Simulation summary

formula, symmetry, system, method, remark, result, lab value
chalcopyrite CdGeAs₂, -, substitutional Al on the Ge site, r2SCAN+rVV10 with HSE06 band edges, -, (-/0) CTL above the VBM 0.01 eV; (-/0) CTL below the CBM 0.51 eV, -
Sn₃Se₂S₂, C2/m, electron carriers, HSE06 with spin–orbit coupling, -, maximum PF/τ at 300 K 8.0 ×10¹⁰ W/(m K² s); maximum PF/τ at 600 K 23 ×10¹⁰ W/(m K² s); maximum PF/τ at 900 K 37 ×10¹⁰ W/(m K² s), -
Sr₂Au₃Ag₄, Fmmm, -, HSE, -, E_f -0.32 eV/atom, -
KAg2SbSe3S, Cm, -, GGA-PBEsol, -, lowest q = 0 optical phonon frequency ν_opt (minus sign if imaginary) 28.70 cm^-1, -
Li₂GeO₃, Cmc2₁, -, vdW-DF2, -, computed bandgap 3.23 eV, optical gap 6.0 eV
NH₄Ga(NH₃)F₄, C2/m, p-type carriers, r2SCAN with spin–orbit coupling, -, thermopower S with 1e+18 carriers/cm³ at 600 K 787 uV/K; thermopower S with 1e+19 carriers/cm³ at 600 K 588 uV/K; thermopower S with 1e+20 carriers/cm³ at 600 K 389 uV/K; thermopower S with 1e+21 carriers/cm³ at 600 K 186 uV/K, -
Ga₃O₃(PO₄), R3m, "substitutional vanadium on the Ga site, growth conditions giving the lowest defect formation energy", r2SCAN with HSE06 band edges, -, "defect formation energy ΔHD,q (q = +2, EF = EV) -4.47 eV; defect formation energy ΔHD,q (q = +1, EF = EV) -2.80 eV; defect formation energy ΔHD,q (q = -1, EF = EV) 5.88 eV", -
Mo₄AlRuN₂, P6̄m2, -1.5% uniaxial deformation along [112̄0], MACE-MPA-0 (machine-learned potential), -, V/N 12.4 A^3/atom, -
Sr4CaO5, I4/m, "(110) surface, 5.6 Å film", r²SCAN, -, surface ionization potential 3.42 eV, -
LaAl₃H₁₂, R3̄m, -, r²SCAN, -, electron DOS mass mde 5.6 m0; effective density of states in the conduction band at 300 K 3.3e+20 per cm³; CB1–CB2 separation 0.27 eV; hole effective mass 1.2 m0; valence-band density-of-states effective mass 3.2 m0; valence-band effective DOS at 300 K 1.5e+20 per cm³, -
"a-Co–Fe–P (75 at.% Co, 12 at.% Fe and 13 at.% P)", -, -, r²SCAN, a learned potential made the glass; some cells are partly ordered, density 8.23 g/cm³, -
ordered SrS₀.₂₅Se₀.₇₅, Cmmm, -, GGA-PBEsol, -, low-frequency dielectric constant 11.6, -
In2WO6, P42/mnm, at 600 K, r²SCAN, -, cubic force at classical thermal amplitudes (% of harmonic) 22; % of heat-carrying phonon scattering from 4ph processes 11; percentage of lattice thermal conductivity from wave-like tunnelling 13, -
CdZrGeO5, C2/c, -, r²SCAN, -, CBM effective mass 0.44 m0, -
Li₃Co₂FeO₆, C2/m, -, r2SCAN+U, -, shear modulus 99 GPa; Young's modulus E 246 GPa, -
CoRuIr2, I4/mmm, -, r²SCAN, -, worst-axis resistivity scaling figure of merit ρ0 × λ 6.46 ×10⁻¹⁶ Ω m²; current spin polarization -12 %, -
TlH₃Cl₆, R3m, -, r2SCAN+rVV10, -, V/N 26.1 A^3/atom, -
SrSi(BO₃)₂, R3̄, -, r²SCAN, -, shear modulus 70.9 GPa; Young's modulus E 182 GPa; lateral contraction ratio ν 0.29; density 3.81 g/cm³; bulk modulus −V(∂P/∂V) 129 GPa; universal elastic anisotropy index 3.1, -
Y₂Zn₃Al, Imm2, -, r²SCAN, -, E_f -0.41 eV/atom, -
Ca₂(PO₄)Cl, Pbcm, temp. 300 K, r²SCAN, -, lattice component of thermal conductivity (κl) 2.8 W/(m K); lattice thermal conductivity κl in the absence of isotopic disorder 2.9 W/(m K); lattice contribution to the thermal conductivity with 100 nm grains 2.5 W/(m K); lattice thermal diffusivity 1.4 mm²/s; CV 2.10 MJ/(m³ K); specific-heat-weighted anharmonic phonon linewidth in percent of frequency 2.0, -
Na₃BiS₄, I4̄2m, using the Ag₃BiS₄ cell parameters, HSE, -, computed Eg^dir 2.568 eV, -
Rh₂Si(010) surface, Pnma, 7.8 Å thick, HSE, -, work function φ 4.86 eV, -
Ti₇SnO, P3m1, -, r²SCAN, -, weight gain in the first step of aluminum uptake 2.6 %, -
"rock-salt ErAs(100) on top of Heusler Co₂FeGa(110), lattice match 2", -, -, r2SCAN+rVV10, -, work per unit area to separate the interface into two free surfaces 1.97 J/m^2; shortest interfacial contact distance 2.40 angstrom; contact potential -0.632 eV, -